Q: What does r2SCAN+rVV10 shifted to the HSE06 gap give for Sr$_2$MgSbAs (Cmc2$_1$)?
A: The calculated absorption edge offset above E$_g$ is 0.13 eV, the threshold energy for direct absorption of 10 per micrometer is 2.44 eV, the absorption coefficient at 589 nm from direct transitions is 6.2 per μm and the ideal solar conversion efficiency of a 0.5 micron thick PV cell without phonon-assisted absorption is 26.7 %.

Task: estimate the r2SCAN shifted to the HSE06 gap result for Zr$_2$NiPdSn$_2$ (Pm).
Answer: RI (long-wavelength limit) 4.39, ε$_{inf}$ 19.3, optical constant n at 589 nm 4.65, birefringence in the long-wavelength limit 0.032, double refraction for 589 nm light 0.223 and threshold energy for direct absorption of 1 per micrometer 1.12 eV

Q: What does r2SCAN+SOC give for AgAuF$_4$ (I4/mcm) (remark: The undoped crystal's own electrons and holes change the coefficient by 10 μV/K or more up to 10¹⁹ per cm³ at 900 K, and the second set's often at heavier doping and lower temperature too. Those values hang on the gap, and on giving electrons and holes the same relaxation time. r2SCAN usually makes a gap too narrow. HSE06 gives these bands a gap of 2.66 eV; The holes are so heavy that they may hop rather than move in bands, which the calculation assumes)?
A: The intrinsic electron or hole concentration at 600 K is 5.2e+15 cm⁻³ and the intrinsic electron or hole concentration at 900 K is 6.5e+17 cm⁻³.

Task: estimate the OFR2 result for Cr6Al2GaB6 (C2/m).
Answer: electronic density of states near the Fermi level (within about 0.4 eV) 0.628 states/eV per atom

Task: estimate the HSE06+D3 result for alpha-AgGaO$_2$ (R$\bar{3}$m).
Answer: bulk modulus B$_0$ 167 GPa
In the lab, AgGaO2 (R-3m) shows a bulk modulus of 172 GPa (delafossite, powder, high-pressure X-ray diffraction).

Q: What does r2SCAN and HSE06 give for CaN (C2/m)?
A: The ε$_{inf}$ is 6.02, the phonon contribution to the static permittivity is 6.46, the refractive index is 2.45, the double refraction is 0.370, the reflectivity below the band gap is 0.177 and the optical polarizability is 5.24 Å³ per formula unit.

Q: What does DFT-r2SCAN give for Ti$_2$Rh$_9$Cu (P4/mmm)?
A: The volume-normalized absorption cross section of a small nanosphere in water (400–700 nm) is 8.1 μm²/μm³ and the volume-normalized absorption cross section of a small nanosphere in water (700–1350 nm) is 2.5 μm²/μm³.

Task: estimate the PET-OMat-S+D3(BJ) (machine-learned potential) result for a neutral Fe vacancy defect (VFe) in Fe$_3$GaSn$_2$ (P6/mmm) (36-site supercell, all Δμ = 0 relative to the elemental phases).
Answer: defect formation enthalpy ΔH$_f$ 1.10 eV

Q: What does r2SCAN+U give for Ni(O2)F (C2221) (at 300 K) (remark: metallic, and in good metals electrons carry most of the heat; the lattice part leaves out scattering by electrons, so may be too high)?
A: The a-axis κ$_{ph}$ within one 100 nm crystallite is 0.99 W/(m K), the grain-interior phonon thermal conductivity parallel to b at 100 nm grain size is 2.8 W/(m K) and the c-axis lattice thermal conductivity of a single 100 nm grain is 1.8 W/(m K).

Task: estimate the DFT-r2SCAN result for Y4Ni2SnGe4 (C2/m).
Answer: per-atom electron population of the occupied Y(4d) states 2.2, band center ε_4d − E$_F$ of occupied Y states -2.64 eV, per-atom electron population of the occupied Ni(3d) states 8.9, band center ε_3d − E$_F$ of occupied Ni states -2.05 eV, per-atom electron population of the occupied Sn(5s) states 1.4 and band center ε_5s − E$_F$ of occupied Sn states -7.66 eV

Q: What does r2SCAN+rVV10 give for Y4SnSb2Se (P2/m)?
A: The bulk modulus B$_0$ is 66 GPa.

Q: What does DFT-r2SCAN give for Fe2Ni5Ir2 (C2/m)?
A: The DOS at E$_F$ is 0.88 per eV per atom.